Within DFT (r2SCAN), a neutral O vacancy (VO) in BaLu₂O₄ in Pnma (O-rich chemical potential, lattice site 4c, frac. coords. [0.29, 0.25, 0.85]) is found to have a unrelaxed formation energy of 7.09 eV and a change of net moment of 0.0 μB.
Mn₂Ti Laves phase was studied in rev-vdW-DF2, where its formation energy equals -0.32 eV/atom. As measured, Mn2Ti (P63/mmc) has a formation enthalpy of -86.75 kJ/mol (298 K, drop calorimetry).
Within DFT (r2SCAN), CrNb₅Ru₄ in P4/mmm is found to have an interband ε2 (0.5 eV) of 95, an interband ε2 (0.75 eV) of 63, an interband ε2 (1 eV) of 48, an interband ε2 (1.25 eV) of 37, an interband ε2 (1.5 eV) of 34 and an interband ε2 (2 eV) of 38.
Within r²SCAN+rVV10, RbAuPo in Cmcm (remark: another defect is cheaper) is found to have an energy of the cheapest swap of two unlike atoms of 1.31 eV.
A small hole polaron in CsSe₃Sn in P1̄ was studied in r²SCAN+rVV10, where its trapping energy equals 0.16 eV, its level above valence band equals 0.61 eV and its distortion energy equals 0.45 eV.
MnNi₇ in Fm3̄m was studied in DFT (r2SCAN), where its formation energy equals -0.08 eV/atom.
Ba₂FO₃Sc in I4mm was studied in DFT (r2SCAN), where its mean Bader charge (Ba) equals 1.56 e, its mean Bader charge (Sc) equals 2.04 e, its mean Bader charge (O) equals -1.43 e and its mean Bader charge (F) equals -0.87 e.
C₄H₈CuO₆ in P1̄ was studied in r²SCAN+rVV10, where its largest spin moment within a sphere equals 0.67 μB.
Within DFT (PBEsol), Ag₈V in I4/mmm (FM) is found to have a formation energy of 0.16 eV/atom.
Within DFT (r2SCAN), Ge₄Ni₄Sc₅Si₂ in Immm is found to have a field gradient Vzz (Ni) of 3.53 ×10²¹ V/m², a field gradient's asymmetry (Ni) of 0.48, a quadrupole coupling size (Ni) of 13.8 MHz, a highest NQR line (Ni) of 7.18 MHz, a field gradient Vzz (Ge) of 7.81 ×10²¹ V/m² and a field gradient's asymmetry (Ge) of 0.56.
Mg2Fe3Sb in R-3m was studied in DFT (r2SCAN), where its resistivity times mean free path along worst axis equals 20.6 ×10⁻¹⁶ Ω m².
Within r²SCAN+rVV10 with HSE06 band edges, As vacancy in Rb2Mg5As4 in Cmcm (site 8f at 0 0.27 0.1, in the growth that favours it most) is found to have a formation energy with Fermi level in mid gap of 1.37 eV.